DFT results

formula, symmetry, system, method, remark, result, observed
orthorhombic germanium diselenide, Fdd2, "F substituting for Se, site 16b at 0.06 0.13 0.67", r2SCAN+rVV10 with HSE06 band edges, -, transition level above valence band (+1/0) 1.29 eV; transition level below conduction band (+1/0) 1.19 eV; transition level above valence band (0/-1) 1.38 eV; transition level below conduction band (0/-1) 1.10 eV, -
beta-iron(II) sulfate, -, -, r2SCAN+rVV10, -, volume 11.6 Å³/atom, "volume 11.81 Å³/atom (293 K, diffraction)"
triclinic CsS3, P-1, -, r2SCAN+rVV10, -, electron density of states mass 2.8 m_e; effective density of conduction states at 300 K 1.2e+20 per cm³; distance to the next conduction band 0.08 eV; hole mass 2.8 m_e; hole density of states mass 3.8 m_e; effective density of valence states at 300 K 1.9e+20 per cm³, -
orthorhombic ordered Rb0.5K0.5PbF3, Amm2, -, r2SCAN, -, electron effective mass 0.67 m_e, -
rhombohedral ordered Cd0.2Hg0.4Zn0.4Se, R3m, -, PBEsol, without LO-TO splitting, highest zone-center phonon 221 cm-1, -
Rh5Pt, Cmmm, -, r2SCAN, -, calculated band gap 0.00 eV, -
triclinic Pa2CsCl8, P-1, -, r2SCAN+rVV10, -, field gradient Vzz (Cs) 5.17 ×10²¹ V/m²; field gradient's asymmetry (Cs) 0.54; quadrupole coupling size (Cs) 0.429 MHz; highest NQR line (Cs) 0.089 MHz, -
Ni2Rh2GeSi, P4mm, -, r2SCAN, -, quadrupole coupling size (Ge) 19.6 MHz; highest NQR line (Ge) 3.27 MHz; field gradient Vzz (Si) -2.14 ×10²¹ V/m²; field gradient's asymmetry (Si) 0.00, -
orthorhombic Al3ZnPd, Cmce, -, r2SCAN, -, volume 15.9 Å³/atom, -
YBi15O24, Pm, "(011) surface, ending in O over 2 O and 3 O, from the bulk band edges", r2SCAN, -, surface electron affinity 3.74 eV, -
cubic AlWTaTi, F-43m, -, LDA, "doubtful: the average over energy may be far from the value at the Fermi level itself, and can even change the other way", density of states within about 0.2 eV of the Fermi level 0.374 states/eV per atom, -
orthorhombic indium vanadate, Cmcm, -, BLYP, -, elastic constant C33 124 GPa; elastic constant C44 42.0 GPa; elastic constant C66 34.1 GPa, -